DFT results

monoclinic Gd2O3 in C2/m / r2SCAN / bulk modulus K: 146 GPa [experiment: bulk modulus 147 GPa (powder, pressure-volume equation of state)]
triclinic VO2 in P1 / r²SCAN+U / bulk modulus K: 156 GPa [experiment: VO2 (monoclinic M1, P21/c): bulk modulus 213 GPa (300 K, high-pressure powder XRD)]
monoclinic MnAsO4·H2O in C2/c / r²SCAN+U / bulk modulus K: 63 GPa
rhombohedral ordered MnFe2Ge0.5Si0.5 in R-3m / r2SCAN / bulk modulus K: 144 GPa
cubic AlRuCrHf in F-43m / r2SCAN / bulk modulus K: 169 GPa
tetragonal Al2Pd5Ho in I4/mmm / r2SCAN / bulk modulus K: 152 GPa
tetragonal AlCo2Mn5 in P4/mmm / r2SCAN / bulk modulus K: 119 GPa
rhombohedral SnPtSi in R-3m / PBEsol / bulk modulus K: 91 GPa
orthorhombic Hf3Se in Cmcm / r2SCAN / bulk modulus K: 128 GPa
orthorhombic ordered ZnS0.25Se0.5Te0.25 in Pmm2 / MACE-MPA-0 (machine-learned potential) / bulk modulus K: 53 GPa
rhombohedral Sc2Se3 in R-3m / LDA / bulk modulus K: 40 GPa
monoclinic GaTcSc4 in P2_1/m / r2SCAN / bulk modulus K: 81 GPa
hexagonal In3AuRh2Y3 in P-62m / PET-OMAD-S (machine-learned potential) / bulk modulus K: 96 GPa
orthorhombic Co2Hf2Si in Cmmm / r2SCAN / bulk modulus K: 132 GPa
Sc2Te2S in R-3m / vdW-DF2 / bulk modulus K: 27 GPa
La3SbTe2 in C2/c / r²SCAN+rVV10 / bulk modulus K: 59 GPa